First-principles data

Compound	Space group	System	Method	Theoretical Eg (direct) [eV]	experimental value
ScGaCO	R-3m	on the lattice of ScAlCO	HSE06	2.393	-
IrAsTe	P2_1/c	(100) facet, film 12.4 angstroms in thickness	GW (G0W0 from r2SCAN)	1.093	-
BaHfSe3	P6_3/mmc	-	HSE12s	0.248	-
In2Al3As5	I-4m2	-	HSE06	1.732	-
Si2GeSn	Fmm2	-	HSE06	0.747	-
Ac2SiBr2	P-3m1	ultrathin sheet, 3-layer	HISS	1.023	-
LiLaNBr	R3m	-	LDA	2.257	-
B-Ta2O5	C2/c	+1.5% (001) biaxial strain, out-of-plane dimension fixed	GW (G0W0 from r2SCAN)	4.705	unstrained Ta2O5 (Amm2): band gap 4.0 eV (powder, diffuse reflectance)